formula & symmetry & system & theory & remark & result & experiment \\
\hline
Si2Ta2O9–ML MoS2 interface & - & - & r²SCAN with hybrid band edges & a learned potential made the glass; this method failed its lab check & CBO (Si2Ta2O9 minus MoS2) 1.245 eV; VBO (barrier for holes from MoS2 into Si2Ta2O9) 3.424 eV & - \\
COSn2Ti4 & P-3m1, No. 164 & - & r2SCAN meta-GGA & - & imaginary dielectric function ε2 (interband only) at 3 eV 12; imaginary dielectric function ε2 (interband only) at 5 eV 12 & - \\
Co2F6Zn & P-31m, No. 162 & - & r²SCAN+U & - & elastic tensor component C11 173 GPa; elastic tensor component C12 97.5 GPa; elastic tensor component C13 89.5 GPa; elastic tensor component C33 119 GPa; elastic tensor component C44 53.3 GPa; elastic tensor component C15 -5.3 GPa & - \\
C4SiTa2Ti & P3m1, No. 156 & -2% equibiaxial strain in (10-10) & DFT (PBEsol) & - & density of states within about 0.2 eV of the Fermi energy 0.397 states/eV per atom; strain-induced change in total energy 8.445 meV atom⁻¹; average in-plane stress (tensile positive) -5.502 GPa & - \\
AuBa2Bi & Fm-3m, No. 225 & - & r²SCAN+rVV10 & - & specific heat at constant volume at 298 K 0.145 J/g·K & - \\
CNS2Ti4 & P-3m1, No. 164 & - & r2SCAN meta-GGA & - & 400–700 nm absorption cross section per volume of a sphere in water in the small-particle limit 22 μm²/μm³; 700–1350 nm absorption cross section per volume of a sphere in water in the small-particle limit 5.8 μm²/μm³ & - \\
Be2CaN2 & I4/mcm, No. 140 & - & r2SCAN meta-GGA & - & highest longitudinal-optic (LO) polar mode frequency 1152 1/cm & - \\
ordered PtGe0.5Si0.5 & Pmn21, No. 31 & - & r2SCAN meta-GGA & - & density 12.94 g cm⁻³; energy relative to the most stable decomposition products 17 meV atom⁻¹; cohesion energy 5.55 eV per atom; N(EF) 0.22 per eV per atom & - \\
AuCrMn2N & P4/mmm, No. 123 & - & r2SCAN meta-GGA & doubtful & formation enthalpy -0.42 eV per atom & - \\
In2Mg3Pd & Cmmm, No. 65 & - & r2SCAN meta-GGA & - & ωp 6.23 eV; √⟨v_F²⟩ 9.56 ×10⁵ m/s; product of electrical resistivity ρ and carrier mean free path λ 13.0 ×10⁻¹⁶ Ω m²; smallest principal plasma frequency 5.72 eV; largest principal plasma frequency 6.68 eV; ρλ product along the best axis 11.5 ×10⁻¹⁶ Ω m² & - \\
clausthalite (PbSe) & - & neutral Vac_Se, Se-rich limit & r²SCAN+rVV10 & - & total moment difference (final − initial) 0.0 μB & - \\
LaC9 & R-3m & no spin & r²SCAN+D4 & - & formation enthalpy -0.09 eV per atom & - \\
SnSi6C2Ge5 & R3m & at 6 GPa & r2SCAN meta-GGA & - & cell parameter a 3.688 angstrom; c lattice constant 63.72 angstrom; density 4.476 g cm⁻³; mean NN distance 2.166 angstrom; smallest first-neighbour distance of silicon 1.866 angstrom; longest Si bond length in the first coordination shell 2.341 angstrom & - \\
Li2SSe2Si & Cc, No. 9 & - & DFT (PBEsol) & - & static k value 7.5 & - \\
3R-Se2Ta & R3m, No. 160 & - & r²SCAN+D4 & - & volume 22.7 Å³ per atom & Se2Ta (P63/mmc): volume 21.75 Å³/atom (diffraction) \\
AgNZr2 & Cmcm, No. 63 & - & r2SCAN meta-GGA & - & ρλ along the worst axis 37.4 ×10⁻¹⁶ Ω m² & - \\
Ir2Si/CdSe (0001) interface & - & - & r²SCAN with HSE06 band edges & this method failed its lab check & Ec − EF at the interface 0.50 eV; EF − Ev at the interface 0.91 eV & - \\
O3Ti2 & Pbcn, No. 60 & - & r2SCAN meta-GGA & - & volume 10.1 Å³ per atom & O3Ti2 (R-3c): volume 10.53 Å³/atom (diffraction) \\
ordered In0.5GaAl0.5O3 & C2/c, No. 15 & - & r2SCAN meta-GGA & - & shortest Ga–O bond length 1.82 angstrom; shortest Al–O bond length 1.86 angstrom; shortest In–O bond length 2.10 angstrom & - \\
Mg2ZnN2 & P3m1 & (11-20) surface & r2SCAN meta-GGA & - & γ_surf 1.24 J m-2 & - \\
CuC10N2H8Br4 & P-1, No. 2 & - & r²SCAN+rVV10 & - & net magnetic moment μ 0.04 μB/atom & - \\
Cs2NiCl5 & P4/mmm & - & DFT (PBEsol) & - & net magnetic moment μ 0.00 μB/atom & - \\
Hf2Si/Si (111) interface, with interfacial Ag & - & - & r²SCAN with HSE06 band edges & this method failed its lab check & Ec − EF at the interface 0.52 eV; EF − Ev at the interface 0.60 eV & - \\
R-3m YOF(0001) on Fm-3m BaF2(111) & - & - & r²SCAN+rVV10 & - & work per unit area to separate the interface into two free surfaces 0.52 J m-2; shortest distance across the interface 2.22 angstrom; interface dipole 0.68 eV & - \\